LuPt (Pm-3m, #221) was studied in DFT-r2SCAN, where its formation energy per atom equals -1.3 eV/atom. Measurements on LuPt (Pnma) find a formation enthalpy of -236.8 kJ/mol (298 K, high temperature calorimetry).
Within DFT (LDA), CaWO4 (I41/a, #88) is found to have a volume per atom of 12 Å³ per atom. Experiment gives it a volume of 13.03 Å³/atom (diffraction).
Within DFT-PBEsol, hexagonal TiB2 (at 1.5 GPa) is found to have a volume per atom of 8 Å³ per atom. In the lab, TiB2 (P6/mmm) at ambient pressure shows a volume of 8.55 Å³/atom (diffraction).
Mg3ZrHg5 (I4mm, #107) was studied in r2SCAN+rVV10, where its volume per atom equals 21 Å³ per atom.
Within DFT (LDA), the half-Heusler LuPtBi (110) surface (F-43m, #216) (11.5-Å-thick slab) is found to have a calculated Eg of 0.0 eV.
A 2D slab of InBiPBr was studied in PW91, where its calculated Eg equals 0.0 eV.
ZnTe (F-43m, #216) was studied in DFT-r2SCAN, where its static dielectric constant equals 11. In the lab, it shows a static permittivity of 10.1 (zincblende, single crystal, clamped).
antifluorite K2Se was studied in r2SCAN+rVV10, where its formation energy per atom equals -1.3 eV/atom. Experimentally, K2Se (Fm-3m) has a formation enthalpy of -373 kJ/mol (CaF2 structure (C1), 298 K).